DFT results

We ran r2SCAN on FePdPt2 (R3m) and found that its energy above the hull (EAH) is 70 meV atom⁻¹, its E_coh is 5.22 eV atom⁻¹, its electronic DOS g(EF) is 0.78 per eV per atom, its Sommerfeld constant without mass enhancement is 7.36 mJ/(mol K²), its theoretical density is 15.71 g/cm³ and its heat of formation with spin-orbit effects included is -0.181 eV atom⁻¹.
When Mo₃Mn₃Si₂ (R32) is calculated with r2SCAN, the energy above the hull (EAH) is 140 meV atom⁻¹, the E_coh is 4.65 eV atom⁻¹, the electronic DOS g(EF) is 0.56 per eV per atom, the Sommerfeld constant without mass enhancement is 10.48 mJ/(mol K²) and the theoretical density is 7.85 g/cm³.
We ran r2SCAN on Ti2PtAl (Immm) and found that its energy above the hull (EAH) is 33 meV atom⁻¹, its E_coh is 5.43 eV atom⁻¹, its electronic DOS g(EF) is 0.65 per eV per atom, its Sommerfeld constant without mass enhancement is 6.12 mJ/(mol K²), its theoretical density is 8.43 g/cm³ and its heat of formation with spin-orbit effects included is -0.771 eV atom⁻¹.
When V₂OH₄ (C2/m) is calculated with PBEsol+DMFT, the linear specific heat coefficient γ is 14.826 mJ/(mol K²).
When ordered Zr₀.₅Hf₀.₅N (Pmmn) is calculated with PET-OMAD-S (machine-learned potential), the minimum optical phonon frequency ω_min at the Γ point (imaginary modes negative) is 123.9 cm⁻¹, the mean linear thermal expansivity at 300 K is 6.329 ×10⁻⁶ K⁻¹, the macroscopic Grüneisen parameter at 300 K is 1.729, the Cp at 300 K is 39.48 J/(mol K) and the S(298.15 K) is 41.50 J/(mol K).
When Ru₂Si₃ (P6₃/mmc) is calculated with PBEsol+DMFT, the linear specific heat coefficient γ is 6.320 mJ/(mol K²).
We ran PBEsol+DMFT on Ni₅Pb (Cmmm) and found that its linear specific heat coefficient γ is 34.206 mJ/(mol K²).
We ran r2SCAN on TiCoPdGa (F4̄3m) and found that its energy above the hull (EAH) is 37 meV atom⁻¹, its E_coh is 4.65 eV atom⁻¹, its electronic DOS g(EF) is 0.38 per eV per atom, its Sommerfeld constant without mass enhancement is 3.56 mJ/(mol K²) and its theoretical density is 8.47 g/cm³.
We ran r2SCAN+rVV10 on melt-quenched amorphous SnO₂-In₂O₃-GeO₂-Al₂O₃ (molar ratio 54.8:14.3:26.2:4.8) (remark: a learned potential made the glass) and found that its S_vib at T = 300 K is 2.33 k_B per atom and its ZPE is 71.1 meV atom⁻¹.
We ran r2SCAN on NiCuAuZn (Pmmm) and found that its energy above the hull (EAH) is 15 meV atom⁻¹, its E_coh is 3.50 eV atom⁻¹, its electronic DOS g(EF) is 0.25 per eV per atom, its Sommerfeld constant without mass enhancement is 2.32 mJ/(mol K²), its theoretical density is 12.18 g/cm³ and its heat of formation with spin-orbit effects included is -0.153 eV atom⁻¹.
We ran a learned potential, harmonic, on a structure that the potential relaxed and DFT didn't on Na₂Ge(OH)₆ (P3̄) and found that its upper edge divided by lower edge of the lowest-frequency gap in the phonon spectrum computed with a machine-learning force field (1 without a gap) is 1.08, its MLIP zero-point energy E_ZPE is 169.7 meV atom⁻¹ and its S_vib (298 K, MLIP) is 202 J/(mol K).
We ran r2SCAN on RbZn4As2P (P4/mmm) and found that its phonon entropy Sph(50 K) is 52.0 J/(mol K), its phonon entropy Sph(100 K) is 132.8 J/(mol K), its phonon entropy Sph(200 K) is 248.0 J/(mol K), its phonon entropy Sph(298 K) is 322.4 J/(mol K), its phonon entropy Sph(600 K) is 459.2 J/(mol K) and its phonon entropy Sph(1000 K) is 560.0 J/(mol K).
When Y₂Cr₃Si₄ (P2₁/c) is calculated with r2SCAN, the energy above the hull (EAH) is 123 meV atom⁻¹, the E_coh is 4.61 eV atom⁻¹, the electronic DOS g(EF) is 0.48 per eV per atom, the Sommerfeld constant without mass enhancement is 10.08 mJ/(mol K²) and the theoretical density is 4.89 g/cm³.
In experiments on Sb (R-3m), the volume is 30.20 Å³/atom (diffraction), the density is 6.69 g/cm³ (grey), the bulk modulus is 38.7 GPa (trigonal, single crystal, 298 K, Reuss value from single-crystal elastic constants) and the heat capacity is 25.2 J/(mol K) (273 K). We ran r2SCAN+rVV10 on A7 Sb and found that its V(300 K) is 31.00 A^3/atom, its theoretical density at a temperature of 300 K is 6.52 g/cm³, its static bulk modulus B0 is 35 GPa, its inverse compressibility at 0 K is 35 GPa, its inverse compressibility at 300 K is 32 GPa and its Cp at 300 K is 24.7 J/(mol K).
When Ce₂ReC₂ (Pnma) is calculated with r2SCAN, the energy above the hull (EAH) is 0.0 meV atom⁻¹, the E_coh is 6.53 eV atom⁻¹, the electronic DOS g(EF) is 0.93 per eV per atom, the Sommerfeld constant without mass enhancement is 10.95 mJ/(mol K²), the theoretical density is 9.37 g/cm³ and the heat of formation with spin-orbit effects included is -0.387 eV atom⁻¹.
When MnFe₂Se₄ (C2/m) is calculated with r2SCAN, the energy above the hull (EAH) is 81 meV atom⁻¹, the E_coh is 3.72 eV atom⁻¹, the electronic DOS g(EF) is 0.11 per eV per atom, the Sommerfeld constant without mass enhancement is 1.75 mJ/(mol K²) and the theoretical density is 5.36 g/cm³.